Computed values

hybrid DFT (HSE06) gives a sheet of SnZnS2 a theoretical largest gap near E_F of 2.537 eV and a theoretical energy gap between occupied and unoccupied states of 2.537 eV.

Experiment gives undoped WO3 (phase not stated) a band gap of 2.8 eV (orthorhombic). r2SCAN+rVV10 gives Mg substituting for W in WO3 (space group Pbcn) (1 in 8) (remark: doubtful: the run may have ended in a false, metastable or unconverged electronic or spin state) a theoretical largest gap near E_F of 0.464 eV and a theoretical energy gap between occupied and unoccupied states of 0.464 eV.

DFT (r2SCAN) gives a Hf dopant on a Ga site in cubic spinel Ga2O4Zn (1 of 8 replaced) a theoretical largest gap near E_F of 3.003 eV and a theoretical energy gap between occupied and unoccupied states of 0.000 eV.

hybrid DFT (HSE06) predicts that In2Al2P3As (space group P3m1) has a theoretical largest gap near E_F of 2.177 eV and a theoretical energy gap between occupied and unoccupied states of 2.177 eV.

CAM-B3LYP gives WCl3Br (space group C2/m) (remark: doubtful) a theoretical largest gap near E_F of 3.986 eV.

DFT (r2SCAN) gives AuCoNa2O4 (space group Amm2) (remark: not the ground state) a theoretical largest gap near E_F of 1.172 eV and a theoretical energy gap between occupied and unoccupied states of 1.172 eV.

OFR2 predicts that a neutral K vacancy (8-fold site) in K3CrO8 (space group I-42m) (24-atom cell) (remark: doubtful: the moment doesn't fit the electron count, so bands are partly filled on this k-mesh) has a theoretical largest gap near E_F of 1.744 eV and a theoretical energy gap between occupied and unoccupied states of 0.000 eV.

DFT (LDA) predicts that Sb substituting for Hg in BeHgS2 (space group R3m) (1 in 13) has a theoretical largest gap near E_F of 0.863 eV and a theoretical energy gap between occupied and unoccupied states of 0.000 eV.

GW (G₀W₀@r2SCAN) predicts that a Mg dopant on an As site in AsFO (space group P21/c) (1 of 8 replaced) (remark: doubtful) has a theoretical largest gap near E_F of 3.227 eV.

When NiWO4 (P2/c) is measured, the optical gap is 3.0 eV (from a Tauc plot that assumes an indirect gap, at room temperature, by optical absorption, on a platelet of compacted powder). r2SCAN+rVV10 predicts that Al substituting for W in NiWO4 (space group P2/c) (25% Al) (remark: not the ground state) has a theoretical largest gap near E_F of 0.211 eV and a theoretical energy gap between occupied and unoccupied states of 0.000 eV.

CAM-B3LYP predicts that an Al dopant on a Ga site (site 1 of 2) in B3Ga2N5 (space group Cm) (1 of 6 replaced) has a theoretical largest gap near E_F of 7.508 eV and a theoretical energy gap between occupied and unoccupied states of 7.508 eV.

DFT (r2SCAN) predicts that a Tl dopant on an In site in CrInO6Sr3 (space group R-3c) (1 of 4 replaced) (remark: not the ground state) has a theoretical largest gap near E_F of 1.350 eV and a theoretical energy gap between occupied and unoccupied states of 1.350 eV.

GW (G₀W₀@r2SCAN) gives MgGa2SnN4 (space group Pm) a theoretical largest gap near E_F of 2.131 eV and a theoretical energy gap between occupied and unoccupied states of 2.131 eV.

r2SCAN+D3(BJ)-ATM predicts that a neutral Na monovacancy in F6Na2Zr (space group P-31m) (simulation box of 27 atoms) has a theoretical largest gap near E_F of 7.378 eV and a theoretical energy gap between occupied and unoccupied states of 0.000 eV.

Experiment gives undoped Cu2GeS4Zn (I-4) a band gap of 2.25 eV (single crystal, spectroscopic ellipsometry at room temperature). hybrid DFT (HSE06) gives a Pd dopant on a Zn site in kesterite Cu2GeS4Zn (1 of 5 replaced) (remark: doubtful: a hybrid seldom loses a moment, so this one has probably kept a false state from its start) a theoretical largest gap near E_F of 1.165 eV, a theoretical energy gap between occupied and unoccupied states of 0.296 eV, a net μ_spin per cell of 0.000 μ_B and a largest on-site spin moment of 0.009 μ_B.

hybrid DFT (HSE06) predicts that Al2As2Ga5Sb5 (space group P1) has a theoretical largest gap near E_F of 0.824 eV and a theoretical energy gap between occupied and unoccupied states of 0.824 eV.